Calculated properties

PBEsol run on ZnO (space group F-43m), -2.4% uniaxial strain along [110], other dimensions held finished: lowest optical phonon frequency at Γ (imaginary shown as negative) = 398.1 1/cm
r2SCAN+D3(BJ) run on AgC4N3 (space group Ima2) finished: a = 7.853 Å, cell length b = 9.578 Å, c-axis lattice parameter = 6.375 Å [experimental value: a = 8.008, b = 10.072, c = 6.228 Å (single crystal, 250 K, single-crystal X-ray diffraction, on the paper's own axes)]